Simulation summary

Q: What does PBEsol give for tetragonal CdZn2SSe2 [I-4m2] (in the MgZn2SSe2 lattice) (remark: doubtful)?
A: The average high-frequency dielectric constant is 7.152 and the long-wavelength refractive index n∞ averaged over polarisation directions is 2.674.

Q: What does PBEsol give for Lu [P63/mmc]?
A: The lowest Γ-point phonon frequency excluding acoustic modes (imaginary reported as negative) is 73.18 cm-1, the phonon resistivity ρph perpendicular to c at T = 300 K is 53.37 μΩ-cm, the phonon-limited resistivity along the c axis at 300 K is 24.47 μΩ-cm, the λe-ph is 0.571 and the electronic MFP λe (T = 300 K) is 2.705 nm.
In experiments on Lu (P63/mmc), the resistivity is 76.6 μΩ cm (in the basal plane, 295 K, handbook value), the resistivity is 34 μΩ cm (single crystal, along c, at normal temperature) and the electron–phonon coupling constant is 0.31.

Task: estimate the PBEsol+DMFT at 600 K with a fixed double counting, paramagnetic result for antiperovskite Cr3GaN [Pm-3m] (double counting: fixed, kelvin: 600).
Answer: paramagnetic DMFT band gap 0.0 eV, DMFT mass enhancement 1/Z 1.6, Sommerfeld coefficient γ per formula unit from DMFT 19.6 mJ/(mol K²), max. long-lived local moment mz (DMFT, PM phase) 0.6 μ_B and largest instantaneous local magnetic moment along one axis from DMFT 2.09 μ_B

Q: What does r2SCAN give for tetragonal Na3BeF5 [P4/nmm] (remark: without LO-TO splitting)?
A: The highest-frequency Γ mode without LO–TO splitting is 851 cm-1.

Q: What does r²SCAN+rVV10 give for trigonal AuOBr [P3m1]?
A: The crystallographic density Dx is 8.14 g/cm3, the energy relative to competing phases is 136 meV per atom and the crystal binding energy relative to isolated atoms is 2.75 eV/atom.

Q: What does r2SCAN give for TiTa2SnH2 [Pmmm]?
A: The net magnetization is 0.00 μB per atom.

Q: What does PET-OMAD-S (machine-learned potential) give for CuAu-I Al0.5Ga0.5As?
A: The volume is 22.8 Å^3/atom.

Task: estimate the r²SCAN+rVV10 result for orthorhombic Sr2LaInS4 [Cmmm].
Answer: crystallographic density Dx 4.15 g/cm3, energy relative to competing phases 89 meV per atom and crystal binding energy relative to isolated atoms 4.93 eV/atom